formula	space group	system	functional	remark	result	measured
Ra2La2NiW2O12	R-3m	-	HSE06 hybrid DFT	-	calculated energy band gap 4.10 eV	-
IrAsTe	P213	-	r2SCAN meta-GGA	signs depend on the cell's orientation	ionic contribution to the clamped EO tensor element r41 0.04 pm/V	-
C16H12N6O2	P21/c	-	r2SCAN+SOC	-	valence-band spin splitting Δv 0.00 meV; linear-in-k valence-band spin-splitting parameter 0.00 eV Å; conduction band spin-splitting energy 0.00 meV; conduction band spin splitting parameter αc 0.00 eV Å	-
Li2BaGeO4	I-42m	-	SevenNet-l3i5 (machine-learned potential)	-	formation energy from the elements -2.18 eV per atom	-
a-Te0.9Sn0.1	-	-	r2SCAN+rVV10	a learned potential made the glass; this method failed its lab check; its conductivities tend to be low	vibrational thermal conductivity at 100 K in the Allen–Feldman model 0.141 W/m·K; vibrational thermal conductivity at 150 K in the Allen–Feldman model 0.145 W/m·K; vibrational thermal conductivity at 200 K in the Allen–Feldman model 0.147 W/m·K; vibrational thermal conductivity at 250 K in the Allen–Feldman model 0.148 W/m·K; vibrational thermal conductivity at 400 K in the Allen–Feldman model 0.149 W/m·K; vibrational thermal conductivity at 500 K in the Allen–Feldman model 0.149 W/m·K	-
Ni2PtS6	C2/m	-	r2SCAN+rVV10	without LO-TO splitting	top zone-centre optical mode 378 cm⁻¹	-
Zr5TiO6	P-6	-	HSE06 hybrid DFT	-	average volume per atom 12.3 Å³/atom	-
BaCa2Ta2O8	R3m	-	GGA-PBEsol	-	formation energy from the elements -2.93 eV per atom	-
Mn2Be	I4/mcm	(103) surface	r2SCAN meta-GGA	-	work function 4.02 eV	-
NiP2	Pbca	-	r2SCAN meta-GGA	-	average volume per atom 13.6 Å³/atom	NiP2 (C2/c): volume 14.59 Å³/atom (diffraction)
Rh3PtCu4	P2/m	at a pressure of 4 GPa	OFR2	-	density of states within about 0.2 eV of the Fermi energy 0.887 states/eV per atom	-
Y6As2Te3S	C2/m	-	r2SCAN+rVV10	-	elastic modulus c44 79.2 GPa; elastic modulus c55 42.3 GPa; elastic modulus c66 34.1 GPa; elastic modulus c15 20.0 GPa; elastic modulus c25 -11.9 GPa; elastic modulus c35 -9.4 GPa	-
double perovskite Ca2InSbO6	-	-	r2SCAN meta-GGA	-	effective mass of holes at 12° to the bc-plane normal 4.5 m_e; hole mass along the b-axis 5.3 m_e; valence-band hole effective mass at an angle of 12° to c 7.1 m_e	-
cubic spinel MgV2O4	-	-0.8% uniaxial deformation along [001]	r2SCAN meta-GGA	not the ground state	average volume per atom 10.5 Å³/atom	unstrained MgV2O4 (Fd-3m): volume 10.66 Å³/atom (diffraction)
(110)-oriented IrCoGa2 surface	P4/mmm	t_film = 6.3 Å	r2SCAN+rVV10	-	surface energy σ 1.81 J m⁻²	-
Na4Ag2SbP	Amm2	-	r2SCAN shifted to the HSE06 gap	-	index of refraction for a-polarized light (589 nm) 2.87; b-axis refractive index at 589 nm 3.17; refractive index nc at 589 nm 4.45	-
Mg3Ga2	R-3c	-	r2SCAN meta-GGA	-	absorptive part of the interband relative permittivity at 0.5 eV 106; absorptive part of the interband relative permittivity at 0.75 eV 42; absorptive part of the interband relative permittivity at 1 eV 21; absorptive part of the interband relative permittivity at 1.25 eV 15; absorptive part of the interband relative permittivity at 1.5 eV 12; absorptive part of the interband relative permittivity at 2 eV 58	-
Y6Pt7Zn	R-3	(14-50) surface	r2SCAN meta-GGA	-	surface energy σ 1.10 J m⁻²	-
NaCa3OsO6	R-3c	-	r2SCAN shifted to the HSE06 gap	-	calculated absorption onset relative to the band gap 0.02 eV; direct absorption edge (α = 10 μm⁻¹) 2.91 eV; direct optical absorption coefficient α at λ = 589 nm 0.00 per μm; ideal solar cell efficiency for a 0.5 μm thick absorber with direct absorption only 6.8 %	-
(10-14)-oriented DyAl3C3 surface	R3m	-	r2SCAN+rVV10	may be polar	surface energy σ 1.92 J m⁻²	-
tetragonal TaO2 (110) on top of cubic PbF2 (111)	-	-	r2SCAN+rVV10	-	shortest distance across the interface 2.02 angstrom; interfacial dipole shift 0.720 eV	-
ZnTe	P6422	+1.2% biaxial strain in the (11-20) plane	DFT-LDA	-	lowest optical phonon frequency at Γ (imaginary shown as negative) 46.82 cm⁻¹	-
rutile TiO2	P42/mnm	F on O's site next to F on O's site	r2SCAN meta-GGA	sensitive to the host's soft mode	lowest energy found at a separation of 3.9 Å relative to the nearest-neighbor pair (charge state +2) 0.53 eV; lowest energy found at a separation of 3.96 Å relative to the nearest-neighbor pair (charge state +2) 0.61 eV; lowest energy found at a separation of 4.45 Å relative to the nearest-neighbor pair (charge state +2) 0.09 eV	-
SrMoF6	I4/m	+1% uniaxial deformation along [110]	r2SCAN meta-GGA	doubtful: the run may have ended in a false, metastable or unconverged electronic or spin state; without LO-TO splitting	top zone-centre optical mode 635 cm⁻¹	-